First-principles data

[r2SCAN] fcc lanthanum in #225: average volume per atom = 37.6 Å³ per atom; vs experiment: volume 37.30 Å³/atom (diffraction)
[r2SCAN] cubic titanium hydride: average volume per atom = 7.2 Å³ per atom; vs experiment: volume 7.42 Å³/atom (diffraction)
[r2SCAN] RbGaH2 in #63: average volume per atom = 20.0 Å³ per atom; vs experiment: RbGaH2 (Pnma): volume 19.94 Å³/atom (298 K, diffraction)
[r2SCAN+D4] POI3 in #62: average volume per atom = 35.0 Å³ per atom
[PBE+D3(BJ)] TiCl4 in P2/c, -2.4% biaxial strain in the (001) plane: average volume per atom = 24.3 Å³ per atom; vs experiment: unstrained TiCl4 (P21/c): volume 29.62 Å³/atom (150 K, diffraction)
[r2SCAN] Be4SiN4 in #215: average volume per atom = 7.3 Å³ per atom
[r2SCAN+rVV10] LiBiS2 in R-3m: average volume per atom = 21.2 Å³ per atom
[PBEsol] SnCN2 in R-3m: average volume per atom = 15.9 Å³ per atom
[r2SCAN] W5Os3B2C5 in #160: average volume per atom = 10.7 Å³ per atom
[PBE] fluorite-type AuGa2: average volume per atom = 19.8 Å³ per atom; vs experiment: volume 18.57 Å³/atom (diffraction)
[r2SCAN] Sr2P2PoS5 in #2: average volume per atom = 26.1 Å³ per atom
[r2SCAN] ScWC2 in #194: average volume per atom = 11.1 Å³ per atom